r2SCAN+rVV10 run on CsBaAs3 (C2/m) finished: mean Bader basin volume (Cs) = 40.4 Å³, mean Bader basin volume (Ba) = 28.9 Å³, mean Bader basin volume (As) = 34.9 Å³
WC run on Cd5S3SeTe (R3m) finished: calculated band gap = 0.00 eV
r2SCAN shifted to the HSE06 gap run on BaNd2O4 (Pnma) finished: refractive index at long wavelengths = 1.99, electronic permittivity = 3.96, refractive index at 589 nm = 2.03, birefringence at long wavelengths = 0.033, birefringence at 589 nm = 0.036, Abbe number = 36
r2SCAN run on Zr3Nb2Ga3 (P6_3/mcm) finished: colour CIELAB (L*) = 79, colour CIELAB (a*) = -1, colour CIELAB (b*) = 6, colour CIELAB (C*) = 7
r2SCAN run on Al4SnO7 (Pmn2_1) (remark: without LO-TO splitting) finished: highest zone-center phonon frequency = 1004 cm⁻¹
r2SCAN run on SrMgOTe (P63mc) finished: density = 4.283 g/cm³, mean distance to the nearest neighbour = 2.270 Å, lattice constant a = 4.251 Å, lattice constant c = 12.66 Å, mean distance from the Mg site to its first shell of neighbours = 1.891 Å
r2SCAN+U run on Ca2MnPaO6 (P2_1/c) finished: sizes of spin moments (with spin-orbit coupling, Mn) = 3.34 μB
r2SCAN+rVV10 run on CHLiO2 (C2/c) finished: nearest neighbours (H–C) = 1.11 Å, nearest neighbours (C–O) = 1.25 Å, nearest neighbours (Li–O) = 1.91 Å
B3LYP run on Au4C6Se3S3 (P1) finished: calculated band gap = 0.88 eV
HSE06 run on TaO2 (Immm) finished: calculated least direct gap = 1.59 eV [experiment: TaO2 (P42/mnm): band gap 0.3 eV (film, spectroscopic ellipsometry)]
r2SCAN+SOC run on SrCaSn (Pnma) (remark: The undoped crystal's own electrons and holes change the coefficient by 10 μV/K or more up to 10¹⁸ per cm³ at 600 K and up to 10¹⁹ at 900 K, and the second set's often at heavier doping and lower temperature too. Those values, of which some even have their sign reversed, hang on the gap, and on giving electrons and holes the same relaxation time. r2SCAN usually makes a gap too narrow. HSE06 gives these bands a gap of 0.64 eV) finished: undoped conductivity over relaxation time (a, 300 K) = 3.6e-05 ×10¹⁸ per Ω m s, undoped conductivity over relaxation time (a, 600 K) = 0.020 ×10¹⁸ per Ω m s, undoped conductivity over relaxation time (a, 900 K) = 0.22 ×10¹⁸ per Ω m s, undoped conductivity over relaxation time (b, 300 K) = 6.4e-05 ×10¹⁸ per Ω m s, undoped conductivity over relaxation time (b, 600 K) = 0.040 ×10¹⁸ per Ω m s, undoped conductivity over relaxation time (b, 900 K) = 0.43 ×10¹⁸ per Ω m s
r2SCAN run on Li2CuSbS4 (I-42m) finished: formation energy = -0.75 eV per atom